First-principles data

Compound; Symmetry; System; Method; Remark; Result; measured
Na2ScO6Cl; R-3; -; evGW0@r²SCAN; -; calculated E_g (direct) 4.215 eV; -
BaClBr; P4/nmm, #129; with the lattice vectors of SrClBr; SCAN; -; calculated E_g (direct) 5.128 eV; -
MgPb3S4; C2/m, #12; -; DD-r²SCANH; -; calculated E_g (direct) 1.890 eV; -
La2TeSeH2; P-6m2; -; r²SCAN; -; calculated E_g (direct) 2.104 eV; -
GaAl2P2As; I-4m2, #119; -; B1WC; -; calculated E_g (direct) 2.525 eV; -
beta-InSe; P63/mmc; at 0.5 GPa; HSE06+D3; -; calculated E_g (direct) 1.249 eV; InSe (P63/mmc): band gap 1.34 eV (as the energy of the lowest free exciton, at 17 K, by optical absorption, on a single crystal)
LiNbO2; P6_3/mmc, #194; uniaxially strained by -3% along [11-20], zero transverse strain; HSE06; -; calculated E_g (direct) 2.284 eV; -
Sn2TiS3Se3; P3m1, #156; under an applied pressure of 0.5 GPa; OFR2; -; calculated E_g (direct) 0.475 eV; -
Cd4SSe3; Pm; -1.6% biaxial strain in the (001) plane; LDA; -; calculated E_g (direct) 0.530 eV; -
hexagonal Y2O3; P-3m1, #164; under an applied pressure of 8 GPa; QSGW; -; calculated E_g (direct) 7.525 eV; Y2O3 (Ia-3) at ambient pressure: band gap 5.6 eV (approximate)
W3MoS2Se6; P3m1, #156; (0001) in-plane biaxial strain of +0.75%; HSE06+D3(BJ); -; "calculated E_g (direct) 1.148 eV; E_strain 1.842 meV/atom; ⟨σ_∥⟩ (tension positive) 2.121 GPa"; -
Ge2BiSbSe5; Cm, #8; uniaxially strained by -1% along [100]; optB86b-vdW; doubtful: the gap is so narrow that the bands may be crossed or inverted; calculated E_g (direct) 0.291 eV; -
SrK2SiS3Se; P1, #1; -; r²SCAN0+SOC; -; calculated E_g (direct) 5.238 eV; -
BaMn2Bi2; I4/mmm; at 1 GPa; r²SCAN; -; calculated E_g (direct) 0.639 eV; -
TeS2; C2, #5; (100) in-plane biaxial strain of +1.2%; evGW0@PBEsol; -; calculated E_g (direct) 2.003 eV; -
BiAs3Se6; P21/m; +1.5% biaxial strain in the (001) plane; B3LYP; -; calculated E_g (direct) 1.703 eV; -